{"formula": "CaClI", "sg": "C2/m, No. 12", "xc": "r2SCAN+D3(BJ)", "lowest q = 0 optical phonon frequency ν_opt (minus sign if imaginary) [cm⁻¹]": 43.08}
{"formula": "Fe2CoCu", "sg": "I4/mmm, No. 139", "xc": "r2SCAN", "magnetic moment per atom [μ_B/atom]": 1.84}
{"formula": "MnP-type MoAs", "xc": "r2SCAN", "volume-normalized absorption cross section of a small nanosphere in water (400–700 nm) [μm²/μm³]": 12, "volume-normalized absorption cross section of a small nanosphere in water (700–1350 nm) [μm²/μm³]": 4.6}
{"formula": "film of scandium antimonide on 3C-SiC (100)", "xc": "r2SCAN", "interfacial energy [J m-2]": 1.99}
{"formula": "Mg8Cd8Sn16P31N", "sg": "P1, No. 1", "case": "(101) face", "xc": "r2SCAN", "surface energy σ [J m-2]": 0.78}
{"formula": "Co2FeGeO6", "sg": "R3, No. 146", "xc": "HSE06", "theoretical energy gap [eV]": 2.96}
{"formula": "double perovskite Cs2NaTbCl6", "case": "negative charge carriers (e⁻)", "xc": "HSE06", "thermopower at 600 K for a doping level of 1e+18 cm⁻³ [μV/K]": -741, "thermopower at 600 K for a doping level of 1e+19 cm⁻³ [μV/K]": -543, "thermopower at 600 K for a doping level of 1e+20 cm⁻³ [μV/K]": -346, "thermopower at 600 K for a doping level of 1e+21 cm⁻³ [μV/K]": -162}
{"formula": "C26H26O2N10S14", "sg": "P-1, No. 2", "xc": "G0W0 from r2SCAN, before the exciton", "theoretical fundamental gap from G0W0 without electron–hole interaction [eV]": 2.58}
{"formula": "Na3Pm2BiTe6", "sg": "C2/m", "xc": "r2SCAN+rVV10", "heat of formation [eV per atom]": -1.26}
{"formula": "V6MnGa", "sg": "Pm-3, No. 200", "case": "(110) face, outermost layer 2 V, subsurface MnGa and, on the other side, outermost layer 2 V, subsurface 2 V and MnGa", "xc": "r2SCAN", "surface energy γ̄ (mean of top and bottom surfaces) [J m-2]": 2.76, "half the trace of the mean surface stress tensor (tensile positive) [N/m]": 0.2}
{"formula": "YNi2Zn9", "sg": "I4_1/amd, No. 141", "xc": "r2SCAN", "yttrium electric field gradient (V_zz) [×10²¹ V/m²]": -0.75, "electric field gradient asymmetry η at the yttrium nucleus": 0.00, "nickel electric field gradient (V_zz) [×10²¹ V/m²]": 1.95, "electric field gradient asymmetry η at the nickel nucleus": 0.22, "absolute value of eQV_zz/h at the nickel nucleus [MHz]": 7.63, "highest Ni NQR frequency [MHz]": 3.84}
{"formula": "CsHfSb", "sg": "P4/nmm", "xc": "PBEsol", "V/N [A^3/atom]": 43.2}
{"formula": "Cs2ZnSn3Se8", "sg": "P2_12_12_1, No. 19", "xc": "revPBE+D3", "V/N [A^3/atom]": 31.8, "lab value": "volume = 32.44 Å³/atom (293 K, diffraction)"}
{"formula": "strontium pyrotantalate (010) [Cmcm]/zinc selenide (110) [F-43m]", "xc": "r2SCAN+rVV10 with HSE06 band edges", "valence band lineup (Sr2Ta2O7 measured from ZnSe) [eV]": -2.70, "conduction band lineup (Sr2Ta2O7 measured from ZnSe) [eV]": -0.68}
{"formula": "Sr2BiRuO6", "sg": "P2_1/c, No. 14", "xc": "r2SCAN", "magnitude of m_s(Ru) with SOC [Bohr magnetons]": 1.60}
{"formula": "BiTeCl", "sg": "P63mc", "case": "holes", "xc": "HSE06 + spin-orbit coupling", "thermopower at 900 K for a doping level of 1e+18 cm⁻³ [μV/K]": 351, "thermopower at 900 K for a doping level of 1e+19 cm⁻³ [μV/K]": 361, "thermopower at 900 K for a doping level of 1e+20 cm⁻³ [μV/K]": 190, "thermopower at 900 K for a doping level of 1e+21 cm⁻³ [μV/K]": 97}
{"formula": "HfTi4Te8", "sg": "C2, No. 5", "xc": "r2SCAN+rVV10", "mean Hf Bader volume [Å3]": 15.0, "mean Ti Bader volume [Å3]": 11.6, "mean Te Bader volume [Å3]": 36.3}
{"formula": "Ti6FeRh", "sg": "I4/mmm", "xc": "r2SCAN", "free-carrier plasma energy without interband screening [eV]": 3.71, "minimum unscreened ħω_p over polarizations [eV]": 2.87, "lowest-energy plasmon [eV]": 15.98, "percentage of solar radiation absorbed by an opaque slab [%]": 40, "T_vis of a 10 nm film [%]": 19, "spectral extent of optical hyperbolicity [eV]": 0.00}
{"formula": "Mg3PdGa2Al3", "sg": "P31m, No. 157", "case": "neutral magnesium vacancy, 27-atom cell", "xc": "rMS-RPBEl", "density of states within about 0.4 eV of the Fermi energy [states/eV per atom]": 0.366}
{"formula": "Zr9Cu2P4", "sg": "P4/mbm, No. 127", "xc": "r2SCAN", "ε_2^inter(3 eV)": 13, "ε_2^inter(5 eV)": 9.8}
{"formula": "corundum-type Ir2O3", "xc": "HSE06", "theoretical minimum direct energy gap [eV]": 2.804, "reciprocal of the direction-averaged inverse hole effective mass [mₑ]": 3.656}
{"formula": "β-MgMoO4", "case": "molybdenum on the magnesium site, site 4i at 0.2 0 0.36", "xc": "HSE06", "remark": "further charges may be stable", "(4+/3+) charge transition level above the VBM [eV]": 0.32, "(4+/3+) charge transition level below the CBM [eV]": 4.88, "(3+/2+) charge transition level above the VBM [eV]": 1.07, "(3+/2+) charge transition level below the CBM [eV]": 4.13, "(2+/+) charge transition level above the VBM [eV]": 2.22, "(2+/+) charge transition level below the CBM [eV]": 2.98}
{"formula": "AuIrF6", "sg": "P-1", "xc": "r2SCAN+rVV10", "energy above hull (E_hull) [meV per atom]": 41, "cohesive energy [eV per atom]": 3.49, "density [g/cc]": 7.67, "formation energy per atom including spin-orbit coupling [eV per atom]": -1.417}
{"formula": "gallium oxide (100) [C2/m] on manganese dioxide (110) [P4_2/mnm]", "xc": "r2SCAN+rVV10", "work of separation [J m-2]": 0.64, "minimum interfacial distance [Å]": 2.04, "dipole potential step across the interface [eV]": -0.06}